Calculated properties

crystal	symmetry	case	method	remark	result	observed
SrZn2F6	C2/m, #12	-	DFT (r2SCAN)	-	formation energy -3.11 eV per atom	-
FePd8Cu2	C2/m, #12	-	hybrid DFT (HSE06)	-	calculated band gap 0.00 eV	-
CuC6O4N8H4	P-1, #2	-	r²SCAN+rVV10	-	mean phonon frequency (Cu) 196 cm-1; mean phonon frequency (C) 859 cm-1; mean phonon frequency (O) 470 cm-1; mean phonon frequency (N) 719 cm-1; mean phonon frequency (H) 1691 cm-1	-
LaZnAl	Pnma	-	DFT (r2SCAN)	metallic, and in good metals electrons carry most of the heat	bulk over shear modulus 1.33; longitudinal sound speed 4.45 km/s; transverse sound speed 2.73 km/s; mean sound speed 3.01 km/s; Debye temperature 315 K; minimum lattice thermal conductivity 0.68 W/(m K)	-
UFeSi	Pnma, #62	NM calculation	DFT (r2SCAN)	-	volume 15.0 Å³ per atom	UFeSi (Pnma): volume = 16.23 Å³/atom (diffraction)
RbPt3	Pmmn, #59	-	DFT (r2SCAN)	-	interband ε2 (3 eV) 4.0; interband ε2 (5 eV) 3.2	-
C2H9N4O4As	Cc, #9	-	r²SCAN+D3(BJ)	doubtful	hole mass (harmonic mean over directions) 4.291 m_e	-
ordered Mg0.5Cd0.25Zn0.25Se	Cm, #8	-	DD-r²SCANH	-	calculated band gap 3.25 eV	-
ML MoS2 in contact with ZrSiS	-	-	r²SCAN+rVV10	-	unrelaxed work of separation 0.297 J/m²; spacing 3.295 Å; work function of the contact 4.841 eV; change of vacuum level on adding the sheet 0.117 eV	-
amorphous Sb0.57Te0.35In0.08	-	-	r²SCAN with HSE06's shift	a learned potential made the glass; this method failed a lab check: Tauc gap, between like materials	calculated Tauc gap 0.251 eV	-
Pt2SnSb3	Pm, #6	-	DFT (r2SCAN)	-	elastic constant (C44) 39.3 GPa; elastic constant (C55) 76.0 GPa; elastic constant (C66) 64.9 GPa; elastic constant (C15) -0.1 GPa; elastic constant (C25) 1.4 GPa; elastic constant (C35) 0.8 GPa	-
CoAg(11-20) slab	P3m1, #156	8.1 Å thick layer	DFT (r2SCAN)	-	net magnetic moment 0.97 μB per atom	-
FrNaPo	P4/nmm, #129	-	r²SCAN+rVV10	-	hole mass (in the ab plane) 1.0 m_e; hole mass (along c) 3.0 m_e	-
MnBSn	P2_1/m, #11	-	PET-OMat-S (machine-learned potential)	-	lowest optical phonon at the zone centre (negative if imaginary) 92.81 cm⁻¹	-
BaAuSn2	Cmcm	119Sn Mössbauer spectrum	DFT (r2SCAN)	-	mean isomer shift against CaSnO3 or SnO2 2.12 mm/s	-
KPrO2(10-17) slab	R-3m, #166	-	DFT (r2SCAN)	-	surface energy 0.66 J/m²	-